Compound; Symmetry; Case; Functional; Remark; Result; experiment
K₃MgNp₂O₉; P-3m1; -; r²SCAN; -; V/N 14 Å³/atom; -
Pnma GeS(001) on Pm-3m TlCl(100); -; -; r2SCAN+rVV10 with HSE06 band edges; -; valence band discontinuity ΔEv (positive if higher in GeS) 0.44 eV; -
S₂Se₄W₃; P-6m2; vacancy on the W sublattice, 2h (1/3, 2/3, z) site with z = 0.32; r2SCAN+rVV10 with HSE06 band edges; The perfect crystal gains by a distortion that a defect or a carrier set off in another calculation, so it is probably unstable at 0 K, and these numbers are for the undistorted form; "ε(0/−1) − Ev 0.77 eV; Ec − ε(0/−1) 0.30 eV"; -
AgAl₀.₅Sc₀.₅O₂; R-3m; random solid solution; HSE06; -; calculated band gap Eg 3.1 eV; -
BeMg₃N₂O; P4/mmm; -; MACE-MPA-0+D3(BJ) (machine-learned potential); -; bulk modulus B0 160 GPa; -
w-aluminum nitride; -; Al-site Ga complexed with Al-site Zr; r²SCAN; -; "complex binding energy (Ga(Al)[0] + Zr(Al)[+1] ⇌ (Ga(Al)-Zr(Al))[+1], energy cost of separating the pair) 0.02 eV; complex binding energy (Ga(Al)[0] + Zr(Al)[0] ⇌ (Ga(Al)-Zr(Al))[0], energy cost of separating the pair) 0.00 eV; complex binding energy (Ga(Al)[0] + Zr(Al)[−1] ⇌ (Ga(Al)-Zr(Al))[−1], energy cost of separating the pair) 0.02 eV"; -
MoNi₂O₆; Pbcn; -; r2SCAN+U; -; V/N 11 Å³/atom; -
CdIn₄P₄Se; R3m; -; r2SCAN with spin-orbit coupling; -; energy gap at the r²SCAN level with spin–orbit interaction 0.88 eV; -
LaCu2Sb2; P4/nmm; (100) surface; r2SCAN+rVV10; -; specific surface energy 0.8 J m⁻²; -
Au2CuSbSe4; I-42m; at 0.5 GPa; MACE-MPA-0 (machine-learned potential); -; wavenumber of the lowest-lying optical phonon at the Brillouin zone centre (negative if imaginary) 14.67 cm^-1; -
AlMgPd₂; Fm-3m; -; MS2; -; enthalpy of formation -0.8 eV per atom; -
MgO; P63/m; -; PBEsol; without LO-TO splitting; highest optical phonon frequency at Γ 671 cm^-1; MgO (rocksalt, Fm-3m): highest zone-centre phonon = 396 cm⁻¹ (single crystal, 300 K, infrared spectroscopic ellipsometry)
IrSiV₆; Pm-3; -; r²SCAN; -; enthalpy of formation -0.5 eV per atom; -
MnAgIn2Te4; I-42m; -; PBEsol+DMFT; -; "maximum long-time d-shell magnetic moment in the paramagnetic phase 3.931 Bohr magnetons; max. d-shell μ_inst 3.996 Bohr magnetons"; -
BaTiS₃ (barium titanium sulfide); P2₁/m; -; r2SCAN+rVV10; -; "energy above hull (E_hull) 37 meV per atom; cohesive energy 5.22 eV per atom; ρ 3.86 g cm⁻³"; -
GaNSc₄Sn; Cmcm; Mössbauer hyperfine parameters of 119Sn; r²SCAN; -; "isomeric shift of Sn referred to CaSnO₃ or SnO₂ 1.77 mm/s; Mössbauer quadrupole splitting of tin 0.38 mm/s; EFG tensor eigenvalue Vzz for Sn -4.56 ×10²¹ V/m²; electric field gradient asymmetry η at the tin nucleus 0.17"; -